Crystal & Symmetry & System & Functional & Remark & Result & experimental value \\
\hline
La₂Mg₄RhAg & Amm2 & - & r²SCAN & - & La 5d PDOS at EF (states/eV/La atom) 1.00; La 4f PDOS at EF (states/eV/La atom) 0.087; Rh 4d PDOS at EF (states/eV/Rh atom) 0.30; Ag 4d PDOS at EF (states/eV/Ag atom) 0.029 & - \\
InN & - & - & HSE06 + SOC & - & electron effective mass along the lightest direction 0.071 mₑ; maximum electron effective mass m*e,max over all directions 0.076 mₑ; electron density-of-states effective mass 0.068 mₑ; Nc at 300 K 4.5e+17 cm⁻³; hole effective mass mh* 1.5 mₑ; smallest principal hole effective mass 1.5 mₑ & electron mass = 0.07 m_e (wurtzite, band-edge, recommended value) \\
Sr₃Cr₂MoO₉ & P3̄m1 & (101̄0) surface, terminated by a half layer of O, with SrCrO, 2 O and SrMoO beneath & r2SCAN+U & - & outward relaxation of surface O atoms relative to the slab center 0.35 Å & - \\
amorphous InGaZnO4 & - & Ge on Ga's site, mean over sites & HSE & this method failed its lab check; a learned potential made the glass; only 2 of 6 sites gave a value & (1+/1-) defect level above the top of the valence band 3.35 eV; (1+/1-) defect level below the bottom of the conduction band -0.58 eV & - \\
InPTe₄ & P4̄2c & - & r2SCAN+rVV10 & - & first-order pressure coefficient of the electronic gap -317 meV/GPa; computed band-gap deformation potential dE_g/d ln V 4.84 eV; computed direct-gap volume deformation potential aV 5.86 eV; incompressibility K 15.3 GPa & - \\
YHf₅N₆ & C2/m & - & r2SCAN, harmonic & - & maximum phonon energy ħω_max (r²SCAN) 553 cm^-1; lowest cell-doubling phonon frequency (r2SCAN, negative if imaginary) 89 cm^-1; top-to-bottom frequency ratio of the lowest-lying gap in the r2SCAN phonon spectrum (set to 1 in the absence of a gap) 1.233 & - \\
Sc3Pd5In & P63/mcm & - & r²SCAN & - & lightness (L*) 73; CIELAB a* (+ red, − green) 7; CIELAB yellow-blue coordinate b* 3; C* 7 & - \\
Ho2Si2O7 & Pnma & - & r²SCAN & - & V/N 12.5 Å^3/atom & Ho2Si2O7 (P-1): volume = 11.91 Å³/atom (diffraction) \\
Ba(PF6)2 & P1 & - & r2SCAN and r2SCAN+rVV10 & signs depend on the cell's orientation & linear electrooptic coefficient r12 (ionic term) 1.78 pm/V; linear electrooptic coefficient r61 (ionic term) 1.70 pm/V; linear electrooptic coefficient r22 (ionic term) -1.58 pm/V; linear electrooptic coefficient r52 (ionic term) 0.27 pm/V; linear electrooptic coefficient r41 (ionic term) 0.21 pm/V; linear electrooptic coefficient r63 (ionic term) -0.02 pm/V & - \\
Ag₂GaAl₂ & P2/m & - & mBEEF & - & enthalpy of formation 0.03 eV/atom & - \\
K3Zn2FeF9 & C2/m & - & r2SCAN+U & - & electron density-of-states effective mass 0.49 mₑ; Nc at 300 K 8.7e+18 cm⁻³; E(next same-spin CB) − E(lowest CB) 0.60 eV; hole DOS mass mdh 25 mₑ; VB effective density of states at 300 K 3.2e+21 cm⁻³; energy separation to the next valence band of the same spin 1.48 eV & - \\
Mg₂Ni₆C & Fm3̄m & - & r²SCAN & - & density of states at the Fermi level 0.095 per eV per atom & - \\
Ba6O3NF2 & C2/m & - & r²SCAN & - & ρλ along the worst axis 42.8 ×10⁻¹⁶ Ω m² & - \\
Ca₂N₂F & C2/c & - & r²SCAN & - & mean Ca on-site force constant 136 N/m; mean N on-site force constant 278 N/m; mean F on-site force constant 64 N/m & - \\
Sc₃ZrRh & C2/m & - & r²SCAN & - & enthalpy of formation -0.39 eV/atom & - \\
Mn₃Fe₂Cr(PO₄)₆ & P1 & - & r2SCAN+U & - & energy above hull (E_hull) 73 meV/atom; density 3.51 g/cc & - \\